Values from experiment

## IrP3 (Im-3, Z = 8)
Experimental results
conventional cell volume: 514.9 Å³, or 16.09 Å³ per atom

## Mn2B (I4/mcm, Z = 4, diffraction)
Experimental results
conventional cell volume: 111.5 Å³, or 9.29 Å³ per atom

## CaSiO3 (C2/c, Z = 12, diffraction)
Experimental results
conventional cell volume: 796.1 Å³, or 13.27 Å³ per atom

## PdI2O6 (Pbca, 36 atoms per cell, 293 K, diffraction)
Experimental results
conventional cell volume: 531.3 Å³, or 14.76 Å³ per atom

## Cs8Ta6O19 (tetragonal, I4/m, 66 atoms per cell)
Experimental results
conventional cell volume: 1364 Å³, or 20.67 Å³ per atom

## Cs2LiVS4 (Fddd, 64 atoms per cell, diffraction)
Experimental results
conventional cell volume: 1919 Å³, or 29.98 Å³ per atom

## Rb2LiLaB2O6 (P21/c, Z = 4, 296 K, diffraction)
Experimental results
conventional cell volume: 721.4 Å³, or 15.03 Å³ per atom

## Ba (Im-3m, 2 atoms per cell, 5 K, diffraction)
Experimental results
conventional cell volume: 125 Å³, or 62.50 Å³ per atom

## Lu2S3 (Al2O3 type, R-3c, hexagonal axes, 30 atoms per cell)
Experimental results
conventional cell volume: 714.3 Å³, or 23.81 Å³ per atom

## C6H9O5N3S (Cc, Z = 4, 293 K, diffraction)
Experimental results
conventional cell volume: 961.3 Å³, or 10.01 Å³ per atom

## KSb4F13 (I-4, 36 atoms per cell, X-ray diffraction)
Experimental results
conventional cell volume: 591 Å³, or 16.42 Å³ per atom

## SrNi2Ge2 (ThCr2Si2-type body-centered tetragonal, I4/mmm, 10 atoms per cell, X-ray powder diffraction)
Experimental results
conventional cell volume: 176.3 Å³, or 17.63 Å³ per atom

## BaNiS2 (tetragonal, P4/nmm, Z = 2, single crystal)
Experimental results
conventional cell volume: 174.5 Å³, or 21.82 Å³ per atom

## C4H8PO3N3 (P21, Z = 2, 273 K, diffraction)
Experimental results
conventional cell volume: 374 Å³, or 9.84 Å³ per atom

## BaFeO2F (6H perovskite, P63/mmc, Z = 6)
Experimental results
conventional cell volume: 408.8 Å³, or 13.63 Å³ per atom

## ScGa (Cmcm, 8 atoms per cell, diffraction)
Experimental results
conventional cell volume: 159.9 Å³, or 19.98 Å³ per atom

## AuBr3 (P21/c, Z = 8, diffraction)
Experimental results
conventional cell volume: 981.2 Å³, or 30.66 Å³ per atom

## TlP2H5O8 (C2/c, 64 atoms per cell, diffraction)
Experimental results
conventional cell volume: 753.8 Å³, or 11.78 Å³ per atom

## VCu3S4 (P-43m, 8 atoms per cell, X-ray diffraction)
Experimental results
conventional cell volume: 156.7 Å³, or 19.59 Å³ per atom

## YPd3S4 (NaPt3O4 type, Pm-3n, Z = 2, powder diffraction)
Experimental results
conventional cell volume: 292.1 Å³, or 18.26 Å³ per atom

## AgGaTe2 (chalcopyrite, I-42d, Z = 4, 298 K)
Experimental results
conventional cell volume: 474.8 Å³, or 29.68 Å³ per atom

## C3H7O2N (P212121, Z = 4, 123 K, diffraction)
Experimental results
conventional cell volume: 423.1 Å³, or 8.14 Å³ per atom

## LaCrO3 (Pnma, 20 atoms per cell, 293 K, diffraction)
Experimental results
conventional cell volume: 235.2 Å³, or 11.76 Å³ per atom

## K2PtCl6 (Fm-3m, 36 atoms per cell, diffraction)
Experimental results
conventional cell volume: 895.8 Å³, or 24.88 Å³ per atom